Calculated properties

| Compound | Space group | Case | measured | Theory | Result |
|---|---|---|---|---|---|
| tetragonal Rb₂HgGeTe₄ | No. 121 | - | - | DFT-HSE06 | bulk modulus in HSE06 16 GPa; shear modulus in HSE06 7 GPa; Young's modulus in HSE06 19 GPa |
| hcp Mg | No. 194 | - | volume 23.79 Å³/atom (diffraction) | PBE+D3 | volume 22.0 Å³/atom |
| ZB GaAs | - | at 2 gigapascals | GaAs (F-43m) at ambient pressure: volume 22.59 Å³/atom (diffraction) | bond-order (force field) | volume 22.1 Å³/atom |
| ZrPdSi | F-43m | - | - | HSE03 | calculated band gap 0.91 eV |
| orthorhombic MgGa₂ | No. 74 | - | MgGa2 (phase not stated): formation enthalpy -34.2 kJ/mol (referred to solid Mg and solid Ga) | DFT-PBEsol | formation energy -0.13 eV/atom |
| cubic Hg₄Te₃Se | No. 215 | - | - | DFT-PBE | formation energy -0.15 eV/atom |
| trigonal Al₂InN₃ | No. 164 | - | - | GW (G0W0 from PBE) | calculated smallest direct gap 3.987 eV |
| potarite (PdHg) | P4/mmm | - | density 14.88 g/cm³ (potarite) | DFT-r2SCAN | density 14.57 g/cm³; energy above competing phases -24 meV/atom; cohesive energy 2.51 eV/atom; states at Fermi level 0.25 per eV per atom |
| orthorhombic Ba₄NAt₄Cl | No. 23 | - | - | r²SCAN+rVV10 | formation energy -1.80 eV/atom |
| tetragonal SrPd₂P₂ | No. 123 | - | - | DFT-r2SCAN | density 6.73 g/cm³; energy above competing phases 27 meV/atom; cohesive energy 4.24 eV/atom; states at Fermi level 0.33 per eV per atom |
| hexagonal ThCoSn | No. 189 | - | - | DFT-r2SCAN | density 10.80 g/cm³; energy above competing phases -3 meV/atom; cohesive energy 5.08 eV/atom; states at Fermi level 0.27 per eV per atom |
| Ba-I | - | - | volume 62.50 Å³/atom (5 K, diffraction) | optB88-vdW | volume 61.8 Å³/atom |
| MAX-phase Ti₂CGe | - | -1.5% [0001] uniaxial strain | - | LDA (VWN) | density of states within about 0.2 eV of the Fermi level 0.396 states/eV per atom |
| LiCd4P3 | R-3m | temperature: 300 | - | PET-OMAD, anharmonic (SCPH), at 300 K (on a structure that the potential relaxed and DFT didn't) | volume at 300 K by SCPH in a learned potential 21.33 Å³ per atom |
| GaAlAsSb | Pmm2 | -1% uniaxial strain along [100] | - | mBJ | calculated band gap 0.70 eV |
| orthorhombic KGeI₃ | No. 62 | - | - | DFT-HSE06 | calculated band gap 2.68 eV |
| orthorhombic Ga(NH₃)F₃ | No. 39 | - | - | HSE06+D3 | calculated least direct gap 7.75 eV; density 3.32 g/cm³; energy above competing phases -16 meV/atom |
| CuNiCr2O6 | R3 | - | - | DFT-HSE06 | band gap by HSE06 1.48 eV |
| tetragonal TiAl₂ | No. 139 | - | TiAl2 (I41/amd): density 3.512 g/cm³ (X-ray density) | DFT-r2SCAN | lattice constant a 2.888 Å; lattice constant c 11.50 Å; density 3.525 g/cm³; mean distance to the nearest neighbour 2.789 Å |
| trigonal U₂TaC₃ | No. 164 | - | - | DFT-r2SCAN | density 14.17 g/cm³; energy above competing phases 38 meV/atom; cohesive energy 7.40 eV/atom; states at Fermi level 0.66 per eV per atom |
| TaNb | Pm-3m | on the lattice of TaMo | - | DFT-PBEsol | density of states within about 0.2 eV of the Fermi level 1.329 states/eV per atom; mean Fermi velocity 5.846 10⁵ m/s; Drude plasma energy (mean over directions) 9.932 eV; resistivity times mean free path, ρλ (mean over directions) 3.720 10⁻¹⁶ Ω m² |
| B2 PdCu | - | -1% [110] uniaxial strain | unstrained PdCu (Pm-3m): volume 13.34 Å³/atom (diffraction) | DFT-r2SCAN | volume 13.2 Å³/atom |
| trigonal ScInGaN₃ | No. 156 | - | - | DFT-PBE | volume 11.5 Å³/atom |
| tetragonal KInTe₂ | No. 140 | - | - | r²SCAN+rVV10 | shear modulus 14 GPa; Young's modulus 34.5 GPa |